## MnMg$_4$O$_5$ [C2/m, #12], at 600 kelvin
r²SCAN+U results
lattice thermal conductivity (a): 8.0 W/(m K)
lattice thermal conductivity (b): 10 W/(m K)
lattice thermal conductivity (c): 6.9 W/(m K)

## SrP$_2$O$_6$ [P2$_1$/c, #14], at 600 kelvin
r²SCAN results
lattice thermal conductivity (a): 1.7 W/(m K)
lattice thermal conductivity (b): 0.89 W/(m K)
lattice thermal conductivity (c): 0.94 W/(m K)

## Fe$_2$CaSrAs$_2$F$_2$ [P4mm, #99], at 600 kelvin
r²SCAN results
lattice thermal conductivity: 2.5 W/(m K)
isotopically pure lattice thermal conductivity: 2.5 W/(m K)
lattice thermal conductivity in 100 nm grains: 2.0 W/(m K)
lattice thermal diffusivity: 1.1 mm²/s
isochoric heat capacity: 2.33 MJ/(m³ K)
heat capacity weighted anharmonic linewidth percent of frequency: 3.3

## MnCoLa$_2$O$_6$ [R$\bar{3}$, #148], at 300 kelvin
r²SCAN+U results
lattice thermal conductivity: 2.3 W/(m K)
isotopically pure lattice thermal conductivity: 2.3 W/(m K)
lattice thermal conductivity in 100 nm grains: 2.1 W/(m K)
lattice thermal diffusivity: 0.81 mm²/s
isochoric heat capacity: 2.83 MJ/(m³ K)
heat capacity weighted anharmonic linewidth percent of frequency: 3.3

## MoCrGa$_2$O$_6$ [C2/c, #15], at 300 kelvin
r²SCAN+U results
lattice thermal conductivity (a): 20 W/(m K)
lattice thermal conductivity (b): 25 W/(m K)
lattice thermal conductivity (c): 32 W/(m K)

## Zr$_3$Ge [P4$_2$/n, #86], at 300 kelvin
r²SCAN results
remark: metallic, and in good metals electrons carry most of the heat; the lattice part leaves out scattering by electrons, so may be too high
lattice thermal conductivity (a): 4.1 W/(m K)
lattice thermal conductivity (b): 4.1 W/(m K)
lattice thermal conductivity (c): 5.0 W/(m K)

## ZnCaGe$_2$N$_4$ [I$\bar{4}$, #82], at 600 kelvin
r²SCAN results
lattice thermal conductivity (a): 6.0 W/(m K)
lattice thermal conductivity (b): 6.0 W/(m K)
lattice thermal conductivity (c): 5.6 W/(m K)

## V4Fe2Si5 [Ibam], at 600 K
r²SCAN results
remark: metallic, and in good metals electrons carry most of the heat; the lattice part leaves out scattering by electrons, so may be too high
lattice thermal conductivity: 4.8 W/(m K)
isotopically pure lattice thermal conductivity: 4.8 W/(m K)
lattice thermal conductivity in 100 nm grains: 3.8 W/(m K)
lattice thermal diffusivity: 1.5 mm²/s
isochoric heat capacity: 3.22 MJ/(m³ K)
heat capacity weighted anharmonic linewidth percent of frequency: 1.9

## PtS$_2$ [Fd$\bar{3}$m, #227], at 300 kelvin
r²SCAN results
lattice thermal conductivity: 41 W/(m K)
isotopically pure lattice thermal conductivity: 43 W/(m K)
lattice thermal conductivity in 100 nm grains: 11 W/(m K)
lattice thermal diffusivity: 24 mm²/s
isochoric heat capacity: 1.74 MJ/(m³ K)
heat capacity weighted anharmonic linewidth percent of frequency: 0.22
experimental value: PtS2 (P-3m1): thermal conductivity 85.6 W/(m K) (film, 4 nm, in the basal plane, 295 K, optothermal Raman)

## YbRbO$_2$ [R$\bar{3}$m, #166], at 600 kelvin
r²SCAN results
lattice thermal conductivity: 4.1 W/(m K)
isotopically pure lattice thermal conductivity: 4.1 W/(m K)
lattice thermal conductivity in 100 nm grains: 3.4 W/(m K)
lattice thermal diffusivity: 1.7 mm²/s
isochoric heat capacity: 2.44 MJ/(m³ K)
heat capacity weighted anharmonic linewidth percent of frequency: 3.8

## x-Ca$_2$SiO$_4$, at 300 kelvin
r²SCAN results
lattice thermal conductivity (a): 1.4 W/(m K)
lattice thermal conductivity (b): 1.2 W/(m K)
lattice thermal conductivity (c): 1.3 W/(m K)

## MgCdTe2 [Cm], at 300 K
r²SCAN+rVV10 results
lattice thermal conductivity: 4.2 W/(m K)
isotopically pure lattice thermal conductivity: 4.3 W/(m K)
lattice thermal conductivity in 100 nm grains: 2.0 W/(m K)
lattice thermal diffusivity: 3.6 mm²/s
isochoric heat capacity: 1.17 MJ/(m³ K)
heat capacity weighted anharmonic linewidth percent of frequency: 1.4